First-principles data

compound & symmetry & theory & result & measured \\
\hline
UFe4Al8 & I4/mmm, no. 139 & DFT-r2SCAN & mean CLTE (100 K) 5.3 ×10⁻⁶ K⁻¹; mean CLTE (200 K) 9.6 ×10⁻⁶ K⁻¹; mean CLTE (300 K) 11.0 ×10⁻⁶ K⁻¹; mean CLTE (400 K) 11.6 ×10⁻⁶ K⁻¹; mean CLTE (500 K) 11.9 ×10⁻⁶ K⁻¹; mean CLTE (700 K) 12.1 ×10⁻⁶ K⁻¹ & - \\
MgGe2O5 & P-1, no. 2 & DFT-r2SCAN & mean CLTE (100 K) 2.8 ×10⁻⁶ K⁻¹; mean CLTE (200 K) 6.1 ×10⁻⁶ K⁻¹; mean CLTE (300 K) 7.9 ×10⁻⁶ K⁻¹; mean CLTE (400 K) 8.9 ×10⁻⁶ K⁻¹; mean CLTE (500 K) 9.5 ×10⁻⁶ K⁻¹; mean CLTE (700 K) 10.0 ×10⁻⁶ K⁻¹ & - \\
4H-germanium & - & DFT-r2SCAN & mean CLTE (1000 K) 7.3 ×10⁻⁶ K⁻¹; mean CLTE (1300 K) 7.4 ×10⁻⁶ K⁻¹ & - \\
In7GaO12 & C2/c, no. 15 & DFT-r2SCAN & mean CLTE (100 K) 2.4 ×10⁻⁶ K⁻¹; mean CLTE (200 K) 5.5 ×10⁻⁶ K⁻¹; mean CLTE (300 K) 7.0 ×10⁻⁶ K⁻¹; mean CLTE (400 K) 7.8 ×10⁻⁶ K⁻¹; mean CLTE (500 K) 8.2 ×10⁻⁶ K⁻¹; mean CLTE (700 K) 8.6 ×10⁻⁶ K⁻¹ & - \\
magnesium aluminum oxide spinel & Fd-3m, no. 227 & DFT-r2SCAN & mean CLTE (1000 K) 8.6 ×10⁻⁶ K⁻¹; mean CLTE (1300 K) 8.7 ×10⁻⁶ K⁻¹ & - \\
Si3C & P-4m2, no. 115 & DFT-r2SCAN & mean CLTE (1000 K) 4.9 ×10⁻⁶ K⁻¹; mean CLTE (1300 K) 4.9 ×10⁻⁶ K⁻¹ & - \\
V3GeC & Cmcm, no. 63 & DFT-r2SCAN & mean CLTE (100 K) 4.2 ×10⁻⁶ K⁻¹; mean CLTE (200 K) 7.3 ×10⁻⁶ K⁻¹; mean CLTE (300 K) 8.6 ×10⁻⁶ K⁻¹; mean CLTE (400 K) 9.2 ×10⁻⁶ K⁻¹; mean CLTE (500 K) 9.6 ×10⁻⁶ K⁻¹; mean CLTE (700 K) 10.0 ×10⁻⁶ K⁻¹ & - \\
L10 MnIr & - & DFT-r2SCAN & mean CLTE (100 K) 5.8 ×10⁻⁶ K⁻¹; mean CLTE (200 K) 8.4 ×10⁻⁶ K⁻¹; mean CLTE (300 K) 9.1 ×10⁻⁶ K⁻¹; mean CLTE (400 K) 9.4 ×10⁻⁶ K⁻¹; mean CLTE (500 K) 9.6 ×10⁻⁶ K⁻¹; mean CLTE (700 K) 9.9 ×10⁻⁶ K⁻¹ & - \\
GeSiO4 & P3121, no. 152 & DFT-r2SCAN & mean CLTE (1300 K) 10.2 ×10⁻⁶ K⁻¹ & - \\
metallic rhodium & - & DFT-r2SCAN & mean CLTE (100 K) 5.3 ×10⁻⁶ K⁻¹; mean CLTE (200 K) 7.8 ×10⁻⁶ K⁻¹; mean CLTE (300 K) 8.5 ×10⁻⁶ K⁻¹; mean CLTE (400 K) 8.8 ×10⁻⁶ K⁻¹; mean CLTE (500 K) 9.0 ×10⁻⁶ K⁻¹; mean CLTE (700 K) 9.2 ×10⁻⁶ K⁻¹ & linear thermal expansion coefficient 8.2 10⁻⁶/K (298 K, CRC Handbook value) \\
zinc(II) selenide & - & DFT-r2SCAN & mean CLTE (100 K) 4.0 ×10⁻⁶ K⁻¹; mean CLTE (200 K) 7.1 ×10⁻⁶ K⁻¹; mean CLTE (300 K) 7.9 ×10⁻⁶ K⁻¹; mean CLTE (400 K) 8.2 ×10⁻⁶ K⁻¹; mean CLTE (500 K) 8.3 ×10⁻⁶ K⁻¹; mean CLTE (700 K) 8.5 ×10⁻⁶ K⁻¹ & linear thermal expansion coefficient 7 10⁻⁶/K (298 K, approximate value) \\
Ni3Sn4 & C2/m, no. 12 & DFT-r2SCAN & mean CLTE (1000 K) 14.6 ×10⁻⁶ K⁻¹ & - \\
TbMn2Si2 & I4/mmm, no. 139 & DFT-r2SCAN & mean CLTE (100 K) 6.6 ×10⁻⁶ K⁻¹; mean CLTE (200 K) 10.6 ×10⁻⁶ K⁻¹; mean CLTE (300 K) 11.9 ×10⁻⁶ K⁻¹; mean CLTE (400 K) 12.4 ×10⁻⁶ K⁻¹; mean CLTE (500 K) 12.6 ×10⁻⁶ K⁻¹; mean CLTE (700 K) 12.7 ×10⁻⁶ K⁻¹ & - \\
epsilon-Cu3Sn & Pmmn & DFT-r2SCAN & mean CLTE (100 K) 14.9 ×10⁻⁶ K⁻¹; mean CLTE (200 K) 18.4 ×10⁻⁶ K⁻¹; mean CLTE (300 K) 19.2 ×10⁻⁶ K⁻¹; mean CLTE (400 K) 19.5 ×10⁻⁶ K⁻¹; mean CLTE (500 K) 19.7 ×10⁻⁶ K⁻¹; mean CLTE (700 K) 19.8 ×10⁻⁶ K⁻¹ & linear thermal expansion coefficient 19 10⁻⁶/K (polycrystal, 293 K, push-rod dilatometry from -50 to 200 C) \\
Co3NiSi8 & Pm-3m, no. 221 & DFT-r2SCAN & mean CLTE (1000 K) 9.7 ×10⁻⁶ K⁻¹; mean CLTE (1300 K) 9.8 ×10⁻⁶ K⁻¹ & - \\
HfAl4C4 & P-3m1, no. 164 & DFT-r2SCAN & mean CLTE (1000 K) 8.1 ×10⁻⁶ K⁻¹; mean CLTE (1300 K) 8.2 ×10⁻⁶ K⁻¹ & - \\